{"compound": "LaCuSi", "space_group": "P63/mmc, hexagonal", "method": "r²SCAN+SOC", "theoretical band gap [eV]": 0.00}
{"compound": "Na2Tl2P2S6", "space_group": "C2/m, monoclinic", "method": "HSE06", "theoretical band gap [eV]": 2.49}
{"compound": "Sr2YVO6", "space_group": "P21/c, monoclinic", "system": "P = 8 GPa", "method": "HSE06", "theoretical band gap [eV]": 3.19}
{"compound": "CdZn2S3", "space_group": "Cc, monoclinic", "method": "HSE06", "theoretical band gap [eV]": 2.87}
{"compound": "ZrVBr6", "space_group": "P-31m, trigonal", "system": "P = 1.5 GPa", "method": "r²SCAN+D3(BJ)", "theoretical band gap [eV]": 1.08}
{"compound": "Mg2TiO4 (magnesium orthotitanate)", "space_group": "Imma, orthorhombic", "system": "P = 8 GPa", "method": "HSE12", "theoretical band gap [eV]": 5.72}
{"compound": "Cs3Sm2TmSe6", "space_group": "C2/m, monoclinic", "method": "HSE06", "remark": "4f levels left out", "theoretical band gap [eV]": 2.56}
{"compound": "Pt2SeI2", "space_group": "I41/amd", "method": "HSE06", "theoretical band gap [eV]": 1.85}
{"compound": "CIF3 (trifluoroiodomethane)", "space_group": "Cmc21, orthorhombic", "system": "+1.5% (010) biaxial strain, out-of-plane dimension fixed", "method": "HSEsol", "theoretical band gap [eV]": 4.74}
{"compound": "MgScInBr6", "space_group": "P312, trigonal", "method": "HSE06", "theoretical band gap [eV]": 3.03}
{"compound": "half-Heusler GdPdBi", "method": "B3LYP", "theoretical band gap [eV]": 0.38, "experiment": "band gap = 0.08 eV (polycrystal, Arrhenius slope of high-temperature resistivity)"}
{"compound": "CuGaF6", "space_group": "C2/m, monoclinic", "method": "r²SCAN+rVV10", "theoretical band gap [eV]": 2.04}
{"compound": "Ta5Mn4Rh", "space_group": "P4/mmm, tetragonal", "method": "HSE06", "theoretical band gap [eV]": 0.00}
{"compound": "Sr24Ca7NiO32", "space_group": "R3m", "method": "PBE0", "theoretical band gap [eV]": 4.88}
{"compound": "LiAgRuH6", "space_group": "P-6m2, hexagonal", "method": "HSEsol+SOC", "theoretical band gap [eV]": 0.00}
{"compound": "BaIn6Sn2", "space_group": "P4/mmm, tetragonal", "method": "HSE06", "theoretical band gap [eV]": 0.00}